compound; space group; system; method; remark; result; expt.
Sr4Nb2O9; P63/m, No. 176; holes; r2SCAN with spin–orbit coupling; The holes are so heavy that they may hop rather than move in bands, which the calculation assumes; "absolute Seebeck coefficient S(T = 300 K) at doping level N = 1e+18 cm⁻³ 754 uV/K; absolute Seebeck coefficient S(T = 300 K) at doping level N = 1e+19 cm⁻³ 556 uV/K; absolute Seebeck coefficient S(T = 300 K) at doping level N = 1e+20 cm⁻³ 358 uV/K; absolute Seebeck coefficient S(T = 300 K) at doping level N = 1e+21 cm⁻³ 160 uV/K"; -
PrTiGe; P4/nmm, No. 129; neutral Pr monovacancy, Pr-rich; DFT (r2SCAN); Another defect let the crystal relax to a form that is 10 meV per atom lower, so the crystal may be unstable, though in a metal so small a gain may come from the sampling of k-points; defect formation energy (no ionic relaxation) 3.17 eV; -
cubic NiSe2; -; -; r2SCAN0; -; Debye temperature T_D 366 K; Debye temperature 297 K (calorimetric)
Ba4Bi3FeO12; Im-3m; -; r2SCAN+U; -; "imaginary part of the dielectric constant due to interband transitions at 0.5 eV 1.7; imaginary part of the dielectric constant due to interband transitions at 0.75 eV 4.0; imaginary part of the dielectric constant due to interband transitions at 1 eV 2.9; imaginary part of the dielectric constant due to interband transitions at 1.25 eV 1.8; imaginary part of the dielectric constant due to interband transitions at 1.5 eV 1.7; imaginary part of the dielectric constant due to interband transitions at 2 eV 3.1"; -
Ta3Zn4; I4/mmm, No. 139; -; DFT (r2SCAN); -; "N_5d(E_F) of Ta in states/(eV·Ta atom) 0.69; N_3d(E_F) of Zn in states/(eV·Zn atom) 0.009"; -
ScTiNi6; P4/mmm, No. 123; -; DFT (r2SCAN); -; "a-axis length 3.623 Å; c-axis length 7.246 Å; mass density 7.770 g cm⁻³; nearest-neighbor distance averaged over all atoms 2.522 Å; average distance d_avg from Ni to the 12 nearest atoms 2.562 Å"; -
Bi2O3; P21/c; interstitial H; hybrid DFT (HSE06); -; "trap level E_t − E_v (+1/-1) 2.59 eV; trap depth E_c − E_t (+1/-1) 0.74 eV"; -
SrPuIrO6; P-31c, No. 163; -; r2SCAN shifted to the HSE06 gap; -; "n(0) 2.55; ε_inf 6.50; optical constant n at 589 nm 3.15; optical anisotropy Δn in the long-wavelength limit 0.684; birefringence at 589 nm 1.318; threshold energy for direct absorption of 1 per micrometer 1.47 eV"; -
CaAu2Zn9; I41/amd, No. 141; -; DFT (r2SCAN); -; "imaginary part of the dielectric constant due to interband transitions at 3 eV 13; imaginary part of the dielectric constant due to interband transitions at 5 eV 3.9"; -
BeP2; P21/c, No. 14; -; DFT (r2SCAN); -; "DOS effective mass m_d* of the conduction band 1.2 m0; conduction-band effective DOS at 300 K 3.5e+19 per cm³; energy separation between the two lowest conduction bands 0.19 eV; effective hole mass 0.46 m0; density of states effective mass of holes 1.2 m0; effective density of states in the valence band at 300 K 3.3e+19 per cm³"; -
Cu5Sn; Cmmm; -; DFT (r2SCAN); -; "R(450 nm) 52 %; R(550 nm) 57 %; R(633 nm) 76 %; R(650 nm) 77 %"; -
RbPrBeF6; P21/m, No. 11; -; DFT (r2SCAN); -; "hole effective mass along [010] 8.2 m0; hole effective mass at 17 degrees from the crystallographic c direction 15 m0; hole effective mass at 17° from the normal to the bc plane 37 m0"; -
ScZrAu2; P4/mmm, No. 123; -; DFT (r2SCAN); -; average volume per atom 19.7 A^3/atom; -
Sb2TeSe2; R3m; N on Te's site; r2SCAN+rVV10 with HSE06 band edges; -; "trap level E_t − E_v (0/-1) 0.00 eV; trap depth E_c − E_t (0/-1) 0.64 eV"; -
EuYAl6(BO3)8; C2; -; DFT (r2SCAN); -; computed energy band gap 0.44 eV; -
Sc6ZrTiO2; Cm, No. 8; -; PBEsol+DMFT; -; computed energy band gap 0.00 eV; -
FrSr(BH4)3; P21212; -; DFT (r2SCAN); -; average volume per atom 11.7 A^3/atom; -
Sc6P2S3O; P-1, No. 2; neutral Sc monovacancy (next to 2 O, 1 P and 3 S), 36-atom cell; DFT (PBEsol); -; DOS within ~0.4 eV of E_F 0.344 states/eV per atom; -
YSc4AlN6; Pm, No. 6; neutral Y-on-Sc antisite defect (site 1 of 4), 24-atom cell, from the pure elements; hybrid DFT (HSE06); doubtful: it includes the strain energy of another functional's geometry; formation enthalpy 1.26 eV; -
TiP4; C2/c, No. 15; -; DFT (r2SCAN); -; Weiss temperature θ_W -141 K; -
SmBi; Fm-3m, No. 225; holes; hybrid DFT (HSE06); -; "absolute Seebeck coefficient S(T = 600 K) at doping level N = 1e+18 cm⁻³ -8 uV/K; absolute Seebeck coefficient S(T = 600 K) at doping level N = 1e+19 cm⁻³ -8 uV/K; absolute Seebeck coefficient S(T = 600 K) at doping level N = 1e+20 cm⁻³ -7 uV/K; absolute Seebeck coefficient S(T = 600 K) at doping level N = 1e+21 cm⁻³ 9 uV/K"; -
A-type Gd2O3; -; -1.2% biaxial strain in the (10-10) plane; PET-OMat-S (machine-learned potential); without LO-TO splitting; maximum zone-center phonon frequency (no LO-TO splitting) 465 cm^-1; unstrained Gd2O3 (Ia-3): highest zone-centre phonon 569 cm⁻¹ (powder, Raman)
Ta3NbV; C2/m; (100) surface, 19.8 Å film; DFT (LDA); -; DOS within ~0.2 eV of E_F 1.427 states/eV per atom; -
Ni5RhTe12; C2/m, No. 12; -; r2SCAN+rVV10; -; "electric field gradient V_zz at Rh 3.09 ×10²¹ V/m²; rhodium electric field gradient (EFG) asymmetry parameter 0.06"; -
NiRh2F11; Iba2, No. 45; -; r2SCAN+U+rVV10; -; "hull distance 83 meV atom⁻¹; mass density 4.16 g cm⁻³"; -
orthorhombic Ca2Si; Pnma, No. 62; Al substituting for Si, in the growth that favours it most; r2SCAN with HSE06 band edges; -; formation energy (E_F = E_g/2) 0.54 eV; -
CsTmS2; R-3m, No. 166; -; r2SCAN+rVV10; -; "DOS effective mass m_d* of the conduction band 1.1 m0; conduction-band effective DOS at 300 K 3e+19 per cm³; energy separation between the two lowest conduction bands 2.03 eV; effective hole mass 0.91 m0; density of states effective mass of holes 1.9 m0; effective density of states in the valence band at 300 K 6.4e+19 per cm³"; -
orthorhombic perovskite CaZrO3; -; Li substituting for Ca, in the growth that favours it most; r2SCAN with HSE06 band edges; -; formation energy (E_F = E_g/2) 0.06 eV; -
LiBa2AsO; P21/m, No. 11; -; r2SCAN+rVV10; -; "number of electrons in occupied 2p states per O atom 5.3; oxygen 2p band centre (filled states only, valence band top at zero) -2.72 eV"; -
ScP2Se6; R3; -; r2SCAN+rVV10; -; "exfoliation energy 16.6 meV/Å^2; layer exfoliation energy (ΔE_exf) 64 meV atom⁻¹; exfoliation energy from a more stable stacking 18.0 meV/Å^2; monolayer density of states at the Fermi level 0.76 per eV per atom"; -
PbTi3O7; P21/m, No. 11; -; DFT (r2SCAN); -; "1D u_rms(Pb) at 298 K 0.095 Å; 1D u_rms(Ti) at 298 K 0.068 Å; 1D u_rms(O) at 298 K 0.081 Å"; -
Hf2N2S; P-3m1, No. 164; at 6 GPa; hybrid DFT (HSE06); -; computed E_g^dir 3.038 eV; -